First-principles data

At the harmonic phonons (r²SCAN+U, with PBEsol+U's Born charges) level, NiPbLi2O4 [P4_122] (element: Li) shows a ratio of upper to lower edge of the lowest phonon band gap (r2SCAN+U, 1 if no gap) of 1, a zero-point energy (r2SCAN+U) of 56.7 meV atom⁻¹, a vibrational entropy at 298 K (r2SCAN+U) of 172.0 J/(mol K), a r2SCAN+U harmonic constant-volume heat capacity at 298 K of 163.2 J/(mol K), a r2SCAN+U lithium phonon band center of 303 cm⁻¹ and a r2SCAN+U mean force constant of Li of 43 N/m.
At the r2SCAN level, MgZnO2 [P3m1] shows a S_vib(50 K) of 4.0 J/(mol K), a S_vib(100 K) of 17.6 J/(mol K), a S_vib(200 K) of 48.8 J/(mol K), a S_vib(298 K) of 76.8 J/(mol K), a S_vib(600 K) of 137.6 J/(mol K) and a S_vib(1000 K) of 186.4 J/(mol K).
At the r²SCAN+rVV10 level, amorphous Ge37Te50Se13 (remark: a learned potential made the glass) shows a vibrational contribution to the entropy at room temperature of 5.44 k_B per atom and a ZPE of 21.9 meV atom⁻¹.
According to PBEsol+DMFT, NiCoFe2B4 [Amm2] ((010) in-plane biaxial strain of +0.5%) has a Sommerfeld coefficient of 28.264 mJ/(mol K²).
According to r²SCAN+rVV10, Bi2Sc2Cs2S [I4/mmm] has an energy above hull (E_hull) of 0.0 meV atom⁻¹, a cohesive energy of the solid of 3.76 eV atom⁻¹, a D(EF) of 0.25 per eV per atom, an unrenormalised electronic heat capacity coefficient of 4.20 mJ/(mol K²), a mass per unit volume of 5.54 g/cm³ and a formation energy E_f calculated with spin–orbit coupling (SOC) of -1.165 eV atom⁻¹.
At the r2SCAN level, Co2NiSe4 [Fd-3m] shows an energy above hull (E_hull) of 0.0 meV atom⁻¹, a cohesive energy of the solid of 3.82 eV atom⁻¹, a D(EF) of 0.37 per eV per atom, an unrenormalised electronic heat capacity coefficient of 6.02 mJ/(mol K²) and a mass per unit volume of 6.90 g/cm³.
According to r²SCAN, quasi-harmonic to first order, at constant pressure, with the electrons' part, if any, ScMg2Al [P4mm] has a r2SCAN-calculated heat capacity Cp at room temperature of 95.6 J/(mol K).
At the r²SCAN+rVV10 level, ScSb (scandium monoantimonide) [P6_3/mmc] shows an energy above hull (E_hull) of 6 meV atom⁻¹, a cohesive energy of the solid of 4.63 eV atom⁻¹, a D(EF) of 0.17 per eV per atom, an unrenormalised electronic heat capacity coefficient of 0.82 mJ/(mol K²), a mass per unit volume of 5.39 g/cm³ and a formation energy E_f calculated with spin–orbit coupling (SOC) of -1.125 eV atom⁻¹. When ScSb (Fm-3m) is measured, the cohesive energy is 774 kJ/mol (heats of formation) and the formation enthalpy is -224 kJ/mol (298 K, direct synthesis calorimetry).